DFT results

r2SCAN predicts that Lu2O3 [R-3c, no. 167] has a calculated least direct gap of 4.60 eV. In experiments on Lu2O3 (Ia-3), the band gap is 5.5 eV (optical edge).
r2SCAN predicts that Zr2CoAl3 [P63/mmc, no. 194] has a shear modulus of 93.5 GPa, a Young's modulus of 225 GPa, a Poisson ratio of 0.21, a density of 5.37 g/cm³, a hydrostatic bulk modulus of 128 GPa and a universal anisotropy index of 0.00.
HSE06 gives ordered PbTe0.5Se0.5 [R-3m, no. 166] a calculated least direct gap of 1.00 eV. In the lab, PbTe0.5Se0.5 (alloy, Fm-3m) shows a band gap of 0.3 eV (300 K, optical gap).
r²SCAN with hybrid band edges predicts that an a-GaScO3/GaN gate stack (remark: a learned potential made the glass; this method failed a lab check: barrier for electrons) has an electron barrier of 1.235 eV.
HSE06 predicts that MoAlSb [I4mm, no. 107] has a volume of 17 Å³/atom.
r²SCAN + spin-orbit coupling gives valence-band holes in YCuSnS3 [P21/m, no. 11] a highest power factor over relaxation time (300 K) of 9.0 ×10¹⁰ W/(m K² s), a highest power factor over relaxation time (600 K) of 23 ×10¹⁰ W/(m K² s) and a highest power factor over relaxation time (900 K) of 35 ×10¹⁰ W/(m K² s).
r2SCAN gives Sc2Rh4Ir2C [I4/mmm, no. 139] an absorption of a small sphere in water (400 to 700 nm) of 11 μm²/μm³ and an absorption of a small sphere in water (700 to 1350 nm) of 5.5 μm²/μm³.
r2SCAN predicts that Mg3NiSi3 [C2/m, no. 12] has a states at the Fermi level per eV per atom of its element (Ni 3d) of 0.41 and a states at the Fermi level per eV per atom of its element (Si 3p) of 0.37.
MACE-MPA-0 (machine-learned potential) gives ordered Cs1.5Na1.5P [P3m1, no. 156] (remark: without LO-TO splitting) a highest zone-center phonon of 233 cm-1.
r2SCAN gives La2AgGa3 [P3m1, no. 156] a shear modulus of 35.3 GPa, a Young's modulus of 89.7 GPa, a Poisson ratio of 0.27, a density of 6.85 g/cm³, a hydrostatic bulk modulus of 63.2 GPa and a universal anisotropy index of 0.72.
PBEsol gives RbK2ScBr6 [R3, no. 146] a calculated band gap of 3.5 eV.
r²SCAN+rVV10 gives Ba2MgAu3Bi4 [P-4m2, no. 115] a volume of 29 Å³/atom.
r2SCAN predicts that Sr2MgMoO6 [I4/m, no. 87] (remark: without LO-TO splitting) has a highest zone-center phonon of 823 cm-1.
r2SCAN gives CaZn2Al [Cmcm] a states at the Fermi level of 0.35 per eV per atom.
r²SCAN+rVV10 predicts that P63mc GaN(0001)A on R-3m CdCl2(0001) has a work of separation of 0.92 J/m², a shortest distance across of 2.22 Å and an interface dipole of -1.03 eV.
r²SCAN+rVV10 gives C22H12Cl2N2O [P-1, no. 2] an electron density of states mass of 5.7 m_e, an effective density of conduction states at 300 K of 3.4e+20 per cm³, a distance to the next conduction band of 0.00 eV, a hole density of states mass of 16 m_e, an effective density of valence states at 300 K of 1.6e+21 per cm³ and a distance to the next valence band of 0.00 eV.
r²SCAN+rVV10 predicts that Sr3USc2As6 [C2/m, no. 12] has a mean Bader charge (Sr) of 1.40 e, a mean Bader charge (U) of 1.73 e, a mean Bader charge (Sc) of 1.70 e and a mean Bader charge (As) of -1.56 e.
LDA gives Hf2Sn3S4Se6 [P3m1] (-0.75% biaxial strain in the (0001) plane) (remark: doubtful: the gap is so narrow that the bands may be inverted) an electron effective mass of 0.48 m_e.
r²SCAN0 predicts that sellaite (MgF2) has a calculated band gap of 11.0 eV. When MgF2 (P42/mnm) is measured, the band gap is 12.4 eV (reflectance).
r2SCAN predicts that MgPd14Bi [P4/mmm, no. 123] has a mean Bader basin volume (Mg) of 5.5 Å³, a mean Bader basin volume (Pd) of 16.1 Å³ and a mean Bader basin volume (Bi) of 17.3 Å³.
r²SCAN+rVV10 gives AgBiSn2Se4 [P2/m, no. 10] a plasmonic quality −ε1/ε2 at 633 nm of 0.01, a sunlight absorbed by an opaque piece of 42 %, a daylight through a 10 nm film of 18 %, a width of hyperbolic range of 0.00 eV and a mean interband ε2 from 800 to 2500 nm of 28.
PBEsol+DMFT predicts that V2MoS8 [Cmm2, no. 35] (pressure: 0.5 GPa) has a largest lasting moment of a d shell in the paramagnet of 0.104 μB, a largest instantaneous moment of a d shell of 1.739 μB and a mass enhancement of the quasiparticles of 1.094.
evGW@r²SCAN predicts that GaAsSiTe [P3m1, no. 156] (in the GaAsSiSe lattice) has a calculated band gap of 0.5 eV.
r²SCAN with HSE06 band edges predicts that a La3Si/a-ZrO2 stack (remark: a learned potential made the glass; doubtful) has a hole barrier of 4.353 eV.